Simulation summary

When β-calcium nitride is calculated with optB88-vdW, the mean atomic volume is 18 Å^3/atom.
We ran r2SCAN+rVV10 on C6H18Cl2N18O4Zn (P3) and found that its mean atomic volume is 9 Å^3/atom. In experiments on it, the volume is 9.71 Å³/atom (296 K, diffraction).
When In2Ga2BAs5 (I-4m2) (+1.5% uniaxial strain along [110]) is calculated with GAM, the mean atomic volume is 25 Å^3/atom.
When cadmium selenide (CdSe) (Fm-3m) (+1% biaxial strain in the (001) plane) is calculated with r2SCAN+D3(BJ), the mean atomic volume is 23 Å^3/atom. In experiments on unstrained CdSe (P63mc), the volume is 28.05 Å³/atom (diffraction).
We ran WC on YGeSi (Cmcm) and found that its mean atomic volume is 20 Å^3/atom.
We ran r2SCAN+rVV10 on NbWMn4GaGe (R3m) and found that its mean atomic volume is 14 Å^3/atom.
When rock-salt NaF (Fm-3m) is calculated with PBE0, the mean atomic volume is 12 Å^3/atom. As measured, it has a volume of 12.44 Å³/atom (303 K, diffraction).
We ran r2SCAN on Ti6TaNb (P2_1/m) (2 + 2 superlattice) and found that its mean atomic volume is 17 Å^3/atom.
We ran PBEsol on Ti2RuNiBi2 (I-42d) and found that its mean atomic volume is 19 Å^3/atom.
We ran r2SCAN+rVV10 on NaCaPaS4 (Imma) and found that its mean atomic volume is 27 Å^3/atom.
When InAl7N5AsP2 (Pm) is calculated with TM, the mean atomic volume is 14 Å^3/atom.
We ran r2SCAN on BaRhSn (P2_13) and found that its mean atomic volume is 30 Å^3/atom.
When cubic yttrium oxyfluoride (F-43m) is calculated with PBEsol, the mean atomic volume is 13 Å^3/atom. As measured, YOF (R-3m) has a volume of 13.10 Å³/atom (diffraction).
When zinc-blende cobalt mononitride (at 3 GPa) is calculated with MACE-MPA-0 (machine-learned potential), the mean atomic volume is 9 Å^3/atom.
When Rb2Ga2SiGe (P-6m2) is calculated with SCAN, the mean atomic volume is 29 Å^3/atom.
We ran HSE06 on In2PdNi (P4/mmm) and found that its mean atomic volume is 16 Å^3/atom.